First-principles data

r²SCAN predicts that tetragonal HfTa5Mo4 (space group #123) has a states at the Fermi level per eV per atom of its element (Hf 5d) of 1.06, a states at the Fermi level per eV per atom of its element (Ta 5d) of 0.71 and a states at the Fermi level per eV per atom of its element (Mo 4d) of 0.73.
r2SCAN+rVV10 gives TlHg2Cl4 (space group P1) a volume of 29 Å³/atom.
r²SCAN gives trigonal Li2CoN (space group #164) a largest atomic moment of 1.47 μB, a magnetisation of 0.00 T and a lead of parallel spins over the best other order of -234 meV per magnetic atom.
Slack's formula on r2SCAN's elastic constants predicts that tetragonal MgHfN2 (space group #141) has a lattice thermal conductivity at 300 K by Slack's formula of 54.5 W/(m K).
HSE predicts that triclinic RhTa13O34 (space group #2) has a theoretical band gap of 3.1 eV.
r2SCAN+rVV10 with HSE06 band edges predicts that SnO/GaGeTe bilayer has an electron barrier from the lower sheet into the upper of 1.58 eV.
r2SCAN + SOC predicts that tetragonal BaFe2Si2 (space group #139) has a magnetic anisotropy constant of 0.60 MJ/m³ and a magnetic anisotropy energy of 0.19 meV per magnetic atom.
r2SCAN+U gives monoclinic CrSnF4 (space group #15) an energy above hull of 159 meV/atom, a density of 4.67 g/cm³ and a formation energy with spin-orbit coupling of -2.469 eV/atom.
r²SCAN gives the 121Sb Mössbauer spectrum of PtSbP (space group P21/c) an isomer shift against InSb (Sb) of 0.01 mm/s, a quadrupole coupling (Sb) of -4.65 mm/s, a field gradient Vzz (Sb) of 10.6 ×10²¹ V/m² and a field gradient's asymmetry (Sb) of 0.86.
r²SCAN predicts that hexagonal ThAuSi (space group #187) has an interband ε2 (0.5 eV) of 6.6, an interband ε2 (0.75 eV) of 13, an interband ε2 (1 eV) of 22, an interband ε2 (1.25 eV) of 30, an interband ε2 (1.5 eV) of 16 and an interband ε2 (2 eV) of 15.
r²SCAN predicts that tetragonal VPt12Al3 (space group #123) (remark: metallic, and in good metals electrons carry most of the heat) has a bulk over shear modulus of 2.50, a longitudinal sound speed of 4.69 km/s, a transverse sound speed of 2.40 km/s, a mean sound speed of 2.68 km/s, a Debye temperature of 326 K and a minimum lattice thermal conductivity of 0.88 W/(m K).
r2SCAN + SOC predicts that conduction electrons in monoclinic aluminium niobate (space group #12) has a Seebeck coefficient at 600 K (doping 1e+18 per cm³) of -703 μV/K, a Seebeck coefficient at 600 K (doping 1e+19 per cm³) of -505 μV/K, a Seebeck coefficient at 600 K (doping 1e+20 per cm³) of -310 μV/K and a Seebeck coefficient at 600 K (doping 1e+21 per cm³) of -137 μV/K.
r²SCAN predicts that monoclinic SrSi7N10 (space group #7) has an energy of formation of -1.3 eV/atom.
HSE predicts that beta-tantalum oxynitride has a theoretical least direct gap of 3.35 eV. Experimentally, it has a smallest direct gap of 2.67 eV (powder, optical).
r²SCAN predicts that tetragonal Rh2CoSn (space group #139) has a rms displacement along one axis at 0 K (Rh) of 0.036 Å, a rms displacement along one axis at 0 K (Co) of 0.042 Å and a rms displacement along one axis at 0 K (Sn) of 0.033 Å.
r²SCAN gives tetragonal KBa3Sn2TaO10 (space group #129) a net moment of 0.0 μB/atom.
r2SCAN+U shifted to the HSE06 gap predicts that monoclinic LiFeW2O8 (space group #15) has a refractive index at 589 nm (along b) of 2.23, a refractive index at 589 nm (at 27° from c) of 2.32 and a refractive index at 589 nm (at 27° from a) of 2.39.
MN12-SX gives SrGa2O4 (space group Pnma) a theoretical smallest direct gap of 4.967 eV.
r²SCAN predicts that cubic La3Mg2Pd6 (space group #229) (remark: metallic, and in good metals electrons carry most of the heat) has a bulk over shear modulus of 2.53, a longitudinal sound speed of 3.80 km/s, a transverse sound speed of 1.93 km/s, a mean sound speed of 2.16 km/s, a Debye temperature of 232 K and a minimum lattice thermal conductivity of 0.55 W/(m K).
r2SCAN+rVV10 gives tetragonal AgCl2F2 (space group #127) a mean Bader charge (Ag) of 1.23 e, a mean Bader charge (Cl) of 0.01 e and a mean Bader charge (F) of -0.63 e.
r2SCAN+rVV10 gives Mo5Si3(101) (I4/mcm)/Pd3Sn(111) (Pm-3m) a work of separation of 3.35 J/m², a shortest distance across of 2.41 Å and a contact potential of -0.24 eV.
r²SCAN predicts that tetragonal Sr2AgAu3Zn4 (space group #115) has a reflectance (450 nm) of 69 %, a reflectance (550 nm) of 72 %, a reflectance (633 nm) of 71 % and a reflectance (650 nm) of 72 %.
r²SCAN predicts that Ti2Cu2Au (space group P4/mbm) has a reflectance (450 nm) of 51 %, a reflectance (550 nm) of 57 %, a reflectance (633 nm) of 56 % and a reflectance (650 nm) of 56 %.
HSE06 + SOC gives orthorhombic BaAg2SnSe4 (space group #23) a undoped Seebeck coefficient (600 K) of -98 μV/K and a undoped Seebeck coefficient (900 K) of -23 μV/K.